Sn6CuTeSe [P-6]; SevenNet-l3i5 (machine-learned potential); mean atomic volume: 26.8 Å^3/atom
filled skutterudite Co₄GaSb₁₂; r2SCAN; mean atomic volume: 22.2 Å^3/atom
germania (GeO₂) [Fddd, #70]; r2SCAN; mean atomic volume: 16.4 Å^3/atom; vs observed: GeO2 (P42/mnm): volume = 9.26 Å³/atom (diffraction)
Pd₄Cu₃As₂ [P-3m1, #164]; r2SCAN; mean atomic volume: 14.1 Å^3/atom
FeIr₄Al₃ [P4/mmm, #123]; HSE06; mean atomic volume: 13.4 Å^3/atom
KTl₂UBr₆ [R3, #146]; r²SCAN+U; mean atomic volume: 40.2 Å^3/atom
Pd7Cd [Fm-3m], +1.2% biaxial strain in the (110) plane; r2SCAN; mean atomic volume: 15.5 Å^3/atom
Fe₃As₂ [P-3m1, #164]; HSE06 (remark: doubtful: the cell isn't fully relaxed); mean atomic volume: 17.2 Å^3/atom
Sc₀.₇₅Zr₀.₂₅Ir₃B₄ [P6₃/m, #176], random substitutional alloy; r2SCAN; mean atomic volume: 10.8 Å^3/atom
Ba₄SbTe₂Cl [I4/mmm, #139]; PBEsol; mean atomic volume: 40.4 Å^3/atom
In2AlO4 [Cmcm]; r2SCAN; mean atomic volume: 13.8 Å^3/atom
W₂CrMn [Fm-3m, #225]; SOGGA11; mean atomic volume: 13.9 Å^3/atom
Pb₂CdS₃ [Immm, #71]; r2SCAN; mean atomic volume: 24.5 Å^3/atom
HgCd₃S₂Te₂ [P3m1, #156]; r2SCAN; mean atomic volume: 30.2 Å^3/atom
RbKGaF₅ [Pmmm, #47]; PBEsol; mean atomic volume: 17.8 Å^3/atom
InGaN₂ [Cm, #8]; r2SCAN; mean atomic volume: 13.4 Å^3/atom
ScIn₄N₅ [I-4m2, #119]; revPBE0; mean atomic volume: 15.4 Å^3/atom
SrCaTi₂O₆ [P4/mmm, #123], m/n superlattice, m = 2, n = 2; rigid-ion Morse (force field); mean atomic volume: 11.7 Å^3/atom
K3Na3Sb2AsH3 [R3]; r2SCAN; mean atomic volume: 27.7 Å^3/atom
Ca3LaSi4 [Pmm2]; r2SCAN; mean atomic volume: 24.2 Å^3/atom
Mg₂InCr₃S₈ [R-3m, #166]; r2SCAN; mean atomic volume: 19.7 Å^3/atom
Ag₂GeSTe₂ [Cmc2₁, #36]; HSE06; mean atomic volume: 28.1 Å^3/atom
CdZnHg₂STe₃ [Amm2, #38]; PET-OMat-S (machine-learned potential); mean atomic volume: 32.2 Å^3/atom
Ca₂ZnNSb [P2₁/m, #11], -1% biaxial strain parallel to (100); optB88-vdW; mean atomic volume: 21.7 Å^3/atom